AlPt2 (Pmma, No. 51) by r²SCAN -> interband ε2 (0.5 eV) 38, interband ε2 (0.75 eV) 30, interband ε2 (1 eV) 35, interband ε2 (1.25 eV) 41, interband ε2 (1.5 eV) 41, interband ε2 (2 eV) 35
C26H18Se2 (P-1, No. 2), pressurized to 4 GPa by MACE-MPA-0+D3(BJ) (machine-learned potential) -> volume 9.1 Å³/atom; vs experimental value: C26H18Se2 (P-1) at ambient pressure: volume 11.06 Å³/atom (292 K, diffraction)
K3NaU3S8 (R-3m) by r2SCAN+rVV10 -> magnetisation 0.17 T
In2Pt9Sc (P4/mmm, No. 123) by r²SCAN -> unscreened plasma energy of free electrons 4.06 eV, least unscreened plasma energy over polarisations 3.55 eV, lowest plasmon 23.13 eV, sunlight absorbed by an opaque piece 39 %, daylight through a 10 nm film 12 %, width of hyperbolic range 0.00 eV
CHf2S MAX phase (P63/mmc, No. 194) by r²SCAN -> root-mean-square Fermi velocity 6.86 10⁵ m/s, plasma frequency along a 3.72 eV, plasma frequency along b 3.72 eV, plasma frequency along c 2.80 eV
NTi (P63/mmc, No. 194) by r²SCAN -> electrons per atom (filled shells, Ti 3d) 2.5, band centre from the Fermi level (filled shells, Ti 3d) -3.77 eV, electrons per atom (filled shells, N 2p) 4.2, band centre from the Fermi level (filled shells, N 2p) -5.42 eV
PtSc2Sn2 (C2/m, No. 12) by r²SCAN -> absorption of a small sphere in water (400 to 700 nm) 14 μm²/μm³, absorption of a small sphere in water (700 to 1350 nm) 5.3 μm²/μm³
Ti2TaCr (P4/mmm) by MACE-MPA-0 (machine-learned potential) -> energy of formation 0.06 eV/atom